Calculated properties

According to PBEsol+DMFT, V6NO (R-3) has an electronic specific heat coefficient Cel/T of 20.576 mJ/(mol K²).
At the PBEsol+DMFT level, 3R-NbS2 (strained +3% in shear between [11-20] and [0001]) shows an electronic specific heat coefficient Cel/T of 7.482 mJ/(mol K²). Experiment gives unstrained NbS2 (2H, P63/mmc) a Sommerfeld coefficient of 18 mJ/(mol K²) (approximate value).
According to PBEsol+DMFT, the (010) surface plane of monoclinic Al7Co2Fe2 (C2/m, no. 12) (t_film = 3.7 Å) has an electronic specific heat coefficient Cel/T of 71.83 mJ/(mol K²).
According to PBEsol+DMFT, cubic CaVO3 (Pm-3m) has an electronic specific heat coefficient Cel/T of 6.975 mJ/(mol K²). As measured, CaVO3 (Pnma) has a Sommerfeld coefficient of 9.25 mJ/(mol K²) (below 20 K, by heat-pulse calorimetry, on a polycrystal).
At the PBEsol+DMFT level, monoclinic AuCuNi6 (P2/m, no. 10) shows an electronic specific heat coefficient Cel/T of 151.52 mJ/(mol K²).
According to PBEsol+DMFT, V5S8 (C2/m) (+1.5% biaxial strain in the (100) plane, other dimensions held) has an electronic specific heat coefficient Cel/T of 75.65 mJ/(mol K²).
At the PBEsol+DMFT level, cubic SnZnRh (F-43m, no. 216) shows an electronic specific heat coefficient Cel/T of 3.612 mJ/(mol K²).
At the PBEsol+DMFT level, tetragonal TaV2Si2 (P4/mbm, no. 127) shows an electronic specific heat coefficient Cel/T of 13.005 mJ/(mol K²).
At the PBEsol+DMFT level, trigonal Ga2InPd2Sc (P-3m1, no. 164) shows an electronic specific heat coefficient Cel/T of 6.594 mJ/(mol K²).
At the PBEsol+DMFT level, orthorhombic SnNi (Cmcm, no. 63) shows an electronic specific heat coefficient Cel/T of 2.650 mJ/(mol K²).
According to PBEsol+DMFT, tetragonal Al8Fe4Hf (I4/mmm, no. 139) (pressurized to 10 GPa) has an electronic specific heat coefficient Cel/T of 124.68 mJ/(mol K²).
According to PBEsol+DMFT, tetragonal VTaHf2C4 (I4/mmm, no. 139) has an electronic specific heat coefficient Cel/T of 9.968 mJ/(mol K²).